Laboratory data

compound & method & volume of the conventional unit cell [Å³] \\
\hline
PbTiO3 (tetragonal perovskite (E2_1), P4mm, 5 atoms per cell) & experiment & 62.97 \\
CsNiF3 (9R, R-3m, hexagonal axes, 45 atoms per cell) & experiment & 731.8 \\
USb (NaCl type, Fm-3m, 8 atoms per cell) & experiment & 237.3 \\
La (α, hexagonal, P63/mmc, 4 atoms per cell) & experiment & 149.6 \\
SiI4 (cubic, DI_1 type, Pa-3, 40 atoms per cell, single crystal) & experiment & 1685 \\
BaSi2 (P4332, Z = 4) & experiment & 302.8 \\
Mn3CuN (Pm-3m, 5 atoms per cell) & experiment & 59.59 \\
Th2SbN2 (I4/mmm, 10 atoms per cell, diffraction) & experiment & 222.5 \\
AgSbPbS3 (P21/c, 24 atoms per cell, diffraction) & experiment & 571.6 \\
ScNi2Ga (Fm-3m, 16 atoms per cell) & experiment & 218.7 \\
CuZn (β', cP2, Pm-3m, 2 atoms per cell) & experiment & 25.93 \\
CsMnP3HO10 (C2, 32 atoms per cell, diffraction) & experiment & 463.8 \\